Computed values

Calculations on rhombohedral LuGaS2 [R3m] with r2SCAN yield a magnetic moment per atom of 0.00 μB/atom.

Calculations on zircon-type ScPO4 with PET-OMAD-S (machine-learned potential) yield a Hill-averaged shear modulus GH of 83.61 GPa, a Young's modulus E in the Hill approximation of 213.1 GPa, a second-order elastic constant C11 of 274.3 GPa, a second-order elastic constant C12 of 39.92 GPa, a second-order elastic constant C13 of 113.9 GPa and a second-order elastic constant C33 of 392.1 GPa.

With r2SCAN+D4, we obtain for orthorhombic CuHgSeBr [Pmma] a theoretical density of 6.85 g/cm3 and an E_hull (compound itself excluded from the hull) of 22 meV/atom. Measurements on CuHgSeBr (orthorhombic) find a density of 6.9 g/cm³ (X-ray density from lattice parameters, X-ray diffraction).

With r2SCAN+U, we obtain for triclinic Fe3V2O10 [P-1] a magnetic moment per atom of 0.00 μB/atom.

With LDA+SOC, we obtain for antifluorite Li2Se [Fm-3m] a cell volume per atom of 16.9 A^3/atom. Experimentally, it has a volume of 18.05 Å³/atom (diffraction).

With BEEF-vdW against the same mixture, we obtain for monoclinic GdCu3O6 [C2/m] (compare: mixture) a reaction energy for formation from competing phases with the BEEF-vdW functional of 115 meV/atom.

With r2SCAN+rVV10, we obtain for tetragonal PbBe4O5 [P-42_1m] a theoretical density of 5.68 g/cm3, an E_hull (compound itself excluded from the hull) of 110 meV/atom and an E_coh per atom of 5.85 eV atom⁻¹.

Calculations on monoclinic NbOCl2 [C2/m] with r2SCAN+rVV10 yield a cell volume per atom of 20.0 A^3/atom.

Calculations on cubic K3Sb with HSE06@PBE yield a computed minimum direct band gap of 1.448 eV. Experiment gives it a band gap of 1.4 eV (cubic, p-type photocathode).

With r2SCAN, we obtain for trigonal FeS [P321] a largest local moment of 3.19 Bohr magnetons and a saturation magnetisation μ_0M_s of 0.00 T. Measurements on FeS (hexagonal) find an ordered moment of 4 μB (for Fe, neutron diffraction).

Calculations on Co3OF4 [Cmcm] (u: 7.2, double counting: following, kelvin: 600) with PBEsol+DMFT at 600 K with U = 7.2 eV yield a relative DMFT spectral weight of the magnetic ions at the poorer gap edge (taken as 0 for no gap or a gap set by a wide band) of 87 %.

With r2SCAN, we obtain for hexagonal NaZnAs [P6_3/mmc] a theoretical density of 4.17 g/cm3 and an E_coh per atom of 2.35 eV atom⁻¹.